Calculated properties

formula & space group & case & observed & theory & result \\
\hline
hexagonal BCdLiO$_3$ & - & - & - & r2SCAN meta-GGA & mean Li on-site force constant 80 N/m; mean Cd on-site force constant 149 N/m; mean B on-site force constant 606 N/m; mean O on-site force constant 305 N/m \\
Sr-Mg-In compound SrMgIn$_4$ & Immm & - & - & r2SCAN meta-GGA & color coordinate L* 86; CIELAB a* 1; b* -1; metric chroma C*$_{ab}$ 1 \\
Co-Ir compound Co$_3$Ir & Pmm2 & - & - & HSE06 hybrid DFT & calculated energy band gap 0.0 eV \\
V$_2$InC (vanadium indium carbide) & R$\bar{3}$m & - & - & r2SCAN meta-GGA & color coordinate L* 78; CIELAB a* 0.00; b* 0.00; metric chroma C*$_{ab}$ 0.00 \\
trigonal BaMg$_2$Bi$_2$ (0001)/SnSe (010) (Cmcm) & - & - & - & r2SCAN+rVV10 & interfacial work of separation 0.64 J m-2; shortest distance across the interface 2.73 Å \\
Eu$_3$PbO (europium lead oxide) & Pm$\bar{3}$m & - & - & r2SCAN meta-GGA & highest magnetic moment on any atom 6.69 μB; magnetisation μ$_{0M}$ 1.92 T; modulus of the electron spin polarization P(E$_F$) 96 %; energy change from FM to the most stable non-FM ordering 22 meV per magnetic atom \\
Fe7Ni3 & C2/m & +2% uniaxial strain along [001] & - & DFT (PBEsol) & N(E) within ~0.2 eV of E$_F$ 1.148 states/eV per atom; spin polarisation near the Fermi level -18.66 %; maximum spin magnetic moment on a single atom 2.405 μB; strain energy 1.390 meV/atom; uniaxial stress (tension positive) 2.130 GPa \\
Rb$_2$ThMo$_3$O$_{12}$ (rubidium thorium molybdenum oxide) & C2/c & - & volume = 16.41 Å³/atom (293 K, diffraction) & r2SCAN meta-GGA & cell volume per atom 17 Å^3/atom \\